Calculated properties

Crystal & Space group & Method & Result & expt. \\
\hline
Mg6Ni2Ag & Immm & r²SCAN & bare plasma frequency ωpl 4.58 eV; root-mean-square Fermi velocity 6.05 ×10⁵ m/s; ρ0 × λ 15.2 ×10⁻¹⁶ Ω m²; lowest Drude plasma frequency 4.22 eV; maximum Drude plasma frequency 5.05 eV; figure of merit ρλ along the optimal transport axis 13.3 ×10⁻¹⁶ Ω m² & - \\
Ca2Pd5Cu2Ag & P4/mbm & r²SCAN & bare plasma frequency ωpl 3.44 eV; root-mean-square Fermi velocity 5.53 ×10⁵ m/s; ρ0 × λ 25.3 ×10⁻¹⁶ Ω m²; lowest Drude plasma frequency 2.90 eV; maximum Drude plasma frequency 4.31 eV; figure of merit ρλ along the optimal transport axis 17.9 ×10⁻¹⁶ Ω m² & - \\
Ti3Ni3Pt2 & Pmmm & r²SCAN & bare plasma frequency ωpl 3.78 eV; root-mean-square Fermi velocity 3.54 ×10⁵ m/s; ρ0 × λ 13.4 ×10⁻¹⁶ Ω m²; lowest Drude plasma frequency 3.12 eV; maximum Drude plasma frequency 4.80 eV; figure of merit ρλ along the optimal transport axis 8.43 ×10⁻¹⁶ Ω m² & - \\
Ni2PtBi6 & P-31m & r2SCAN+rVV10 & bare plasma frequency ωpl 3.94 eV; root-mean-square Fermi velocity 5.68 ×10⁵ m/s; ρ0 × λ 19.3 ×10⁻¹⁶ Ω m²; lowest Drude plasma frequency 3.63 eV; maximum Drude plasma frequency 4.52 eV; figure of merit ρλ along the optimal transport axis 15.4 ×10⁻¹⁶ Ω m² & - \\
indium & Cmcm & r²SCAN & bare plasma frequency ωpl 9.87 eV; root-mean-square Fermi velocity 15.1 ×10⁵ m/s; ρ0 × λ 7.89 ×10⁻¹⁶ Ω m²; lowest Drude plasma frequency 9.19 eV; maximum Drude plasma frequency 10.31 eV; figure of merit ρλ along the optimal transport axis 7.14 ×10⁻¹⁶ Ω m² & In (I4/mmm): plasma energy 10.9 eV (unrestricted Drude plus two-Lorentz fit) \\
Sr2Ag6ZnIn & C2/m & r²SCAN & bare plasma frequency ωpl 3.99 eV; root-mean-square Fermi velocity 5.99 ×10⁵ m/s; ρ0 × λ 20.1 ×10⁻¹⁶ Ω m²; lowest Drude plasma frequency 3.23 eV; maximum Drude plasma frequency 4.91 eV; figure of merit ρλ along the optimal transport axis 14.0 ×10⁻¹⁶ Ω m² & - \\
Ba6Pd2Pt & Pnnm & r²SCAN & bare plasma frequency ωpl 1.67 eV; root-mean-square Fermi velocity 3.39 ×10⁵ m/s; ρ0 × λ 64.6 ×10⁻¹⁶ Ω m²; lowest Drude plasma frequency 1.56 eV; maximum Drude plasma frequency 1.85 eV; figure of merit ρλ along the optimal transport axis 58.3 ×10⁻¹⁶ Ω m² & - \\
Ti3Rh5 & Pbam & r²SCAN & bare plasma frequency ωpl 3.07 eV; root-mean-square Fermi velocity 3.21 ×10⁵ m/s; ρ0 × λ 18.9 ×10⁻¹⁶ Ω m²; lowest Drude plasma frequency 2.91 eV; maximum Drude plasma frequency 3.29 eV; figure of merit ρλ along the optimal transport axis 16.3 ×10⁻¹⁶ Ω m² & - \\
MnCrS4 & C2/m & r2SCAN+rVV10 & bare plasma frequency ωpl 2.54 eV; root-mean-square Fermi velocity 3.53 ×10⁵ m/s; ρ0 × λ 28.4 ×10⁻¹⁶ Ω m²; lowest Drude plasma frequency 2.17 eV; maximum Drude plasma frequency 2.88 eV; figure of merit ρλ along the optimal transport axis 21.4 ×10⁻¹⁶ Ω m² & - \\
K2MnS3 & Cmcm & r2SCAN+rVV10 & bare plasma frequency ωpl 0.79 eV; root-mean-square Fermi velocity 3.22 ×10⁵ m/s; ρ0 × λ 294 ×10⁻¹⁶ Ω m²; lowest Drude plasma frequency 0.06 eV; maximum Drude plasma frequency 1.33 eV; figure of merit ρλ along the optimal transport axis 105 ×10⁻¹⁶ Ω m² & - \\
Ti6Nb5Au & Immm & r²SCAN & bare plasma frequency ωpl 3.73 eV; root-mean-square Fermi velocity 2.55 ×10⁵ m/s; ρ0 × λ 9.75 ×10⁻¹⁶ Ω m²; lowest Drude plasma frequency 2.95 eV; maximum Drude plasma frequency 4.61 eV; figure of merit ρλ along the optimal transport axis 6.69 ×10⁻¹⁶ Ω m² & - \\
Sc4TeS2 & Cmcm & r²SCAN & bare plasma frequency ωpl 2.35 eV; root-mean-square Fermi velocity 2.71 ×10⁵ m/s; ρ0 × λ 26.2 ×10⁻¹⁶ Ω m²; lowest Drude plasma frequency 1.80 eV; maximum Drude plasma frequency 3.00 eV; figure of merit ρλ along the optimal transport axis 17.0 ×10⁻¹⁶ Ω m² & - \\
SrAgAl3 & Cmcm & r²SCAN & bare plasma frequency ωpl 4.66 eV; root-mean-square Fermi velocity 7.28 ×10⁵ m/s; ρ0 × λ 17.6 ×10⁻¹⁶ Ω m²; lowest Drude plasma frequency 4.31 eV; maximum Drude plasma frequency 4.94 eV; figure of merit ρλ along the optimal transport axis 16.5 ×10⁻¹⁶ Ω m² & - \\
Gd3Ni19B10 & C2/m & r²SCAN & bare plasma frequency ωpl 2.02 eV; root-mean-square Fermi velocity 1.75 ×10⁵ m/s; ρ0 × λ 22.9 ×10⁻¹⁶ Ω m²; lowest Drude plasma frequency 1.81 eV; maximum Drude plasma frequency 2.19 eV; figure of merit ρλ along the optimal transport axis 20.1 ×10⁻¹⁶ Ω m² & - \\
Sr8Pd5Pt & I-4 & r²SCAN & bare plasma frequency ωpl 2.63 eV; root-mean-square Fermi velocity 4.32 ×10⁵ m/s; ρ0 × λ 34.0 ×10⁻¹⁶ Ω m²; lowest Drude plasma frequency 2.62 eV; maximum Drude plasma frequency 2.63 eV; figure of merit ρλ along the optimal transport axis 33.9 ×10⁻¹⁶ Ω m² & - \\
Sc4GaSbO & Cmcm & r²SCAN & bare plasma frequency ωpl 2.20 eV; root-mean-square Fermi velocity 2.47 ×10⁵ m/s; ρ0 × λ 26.6 ×10⁻¹⁶ Ω m²; lowest Drude plasma frequency 2.04 eV; maximum Drude plasma frequency 2.42 eV; figure of merit ρλ along the optimal transport axis 22.0 ×10⁻¹⁶ Ω m² & - \\
SnTeSe3 & P63mc & r2SCAN+rVV10 & bare plasma frequency ωpl 0.39 eV; root-mean-square Fermi velocity 3.17 ×10⁵ m/s; lowest Drude plasma frequency 0.38 eV; maximum Drude plasma frequency 0.39 eV; figure of merit ρλ along the optimal transport axis 989 ×10⁻¹⁶ Ω m² & - \\
Ti3BBi & P63/mmc & r²SCAN & bare plasma frequency ωpl 2.00 eV; root-mean-square Fermi velocity 2.57 ×10⁵ m/s; ρ0 × λ 33.6 ×10⁻¹⁶ Ω m²; lowest Drude plasma frequency 1.95 eV; maximum Drude plasma frequency 2.02 eV; figure of merit ρλ along the optimal transport axis 33.4 ×10⁻¹⁶ Ω m² & - \\
scandium monoselenide & P63/mmc & r²SCAN & bare plasma frequency ωpl 1.85 eV; root-mean-square Fermi velocity 3.22 ×10⁵ m/s; ρ0 × λ 48.5 ×10⁻¹⁶ Ω m²; lowest Drude plasma frequency 1.65 eV; maximum Drude plasma frequency 2.21 eV; figure of merit ρλ along the optimal transport axis 36.1 ×10⁻¹⁶ Ω m² & - \\
TiRhGa2 & Cmcm & r²SCAN & bare plasma frequency ωpl 3.87 eV; root-mean-square Fermi velocity 4.27 ×10⁵ m/s; ρ0 × λ 15.6 ×10⁻¹⁶ Ω m²; lowest Drude plasma frequency 2.88 eV; maximum Drude plasma frequency 4.62 eV; figure of merit ρλ along the optimal transport axis 10.8 ×10⁻¹⁶ Ω m² & - \\
Nb2Co2Ni & Immm & r²SCAN & bare plasma frequency ωpl 3.16 eV; root-mean-square Fermi velocity 2.67 ×10⁵ m/s; ρ0 × λ 14.5 ×10⁻¹⁶ Ω m²; lowest Drude plasma frequency 2.73 eV; maximum Drude plasma frequency 3.76 eV; figure of merit ρλ along the optimal transport axis 10.7 ×10⁻¹⁶ Ω m² & - \\
MgZn4Ga5 & C2/m & r²SCAN & bare plasma frequency ωpl 5.36 eV; root-mean-square Fermi velocity 9.09 ×10⁵ m/s; ρ0 × λ 16.6 ×10⁻¹⁶ Ω m²; lowest Drude plasma frequency 4.60 eV; maximum Drude plasma frequency 5.79 eV; figure of merit ρλ along the optimal transport axis 14.6 ×10⁻¹⁶ Ω m² & - \\
LiPaAsO & P4/nmm & r²SCAN & bare plasma frequency ωpl 1.11 eV; root-mean-square Fermi velocity 1.78 ×10⁵ m/s; ρ0 × λ 74.6 ×10⁻¹⁶ Ω m²; lowest Drude plasma frequency 1.05 eV; maximum Drude plasma frequency 1.14 eV; figure of merit ρλ along the optimal transport axis 72.8 ×10⁻¹⁶ Ω m² & - \\
Sr3CuAu3 & C2/m & r²SCAN & bare plasma frequency ωpl 3.23 eV; root-mean-square Fermi velocity 4.44 ×10⁵ m/s; ρ0 × λ 23.9 ×10⁻¹⁶ Ω m²; lowest Drude plasma frequency 2.89 eV; maximum Drude plasma frequency 3.68 eV; figure of merit ρλ along the optimal transport axis 20.9 ×10⁻¹⁶ Ω m² & - \\